DFT-r2SCAN predicts that tetragonal Mo3 Ta1 V2 (I4/mmm) has an E_f of -0.12 eV/atom.
DFT-r2SCAN gives orthorhombic Fe (iron) (Cmcm) an E_f of 0.12 eV/atom.
DFT-r2SCAN gives triclinic Ag1 Cl8 Ir1 Li2 (P-1) an E_f of -1.06 eV/atom.
SCAN gives LaNbO4 (I41/amd) an E_f of -3.45 eV/atom.
DFT-r2SCAN gives tetragonal Ga4 In1 Pd3 Sr2 (P-4m2) an E_f of -0.67 eV/atom.
DFT (LDA) gives trigonal Bi2 Ca1 O6 (P-31m) an E_f of -1.61 eV/atom.
DFT-r2SCAN predicts that rhombohedral Co1 Pd2 Sn4 (R-3m) has an E_f of -0.20 eV/atom.
DFT-r2SCAN predicts that Heusler Ni2MnIn has an E_f of -0.21 eV/atom. Experimentally, it has a formation enthalpy of -97.99 kJ/mol (298 K, direct reaction calorimetry).
DFT-PBEsol predicts that Sc3MoSn2N2 (P3m1) has an E_f of -1.13 eV/atom.
DFT-r2SCAN gives hexagonal Ir6 Mo1 Ti1 (P-6m2) an E_f of -0.59 eV/atom.
DFT-r2SCAN gives Y3Rh2In4 (P-6) an E_f of -0.79 eV/atom.
r2SCAN+rVV10 predicts that CsKCaI4 (I4mm) has an E_f of -1.74 eV/atom.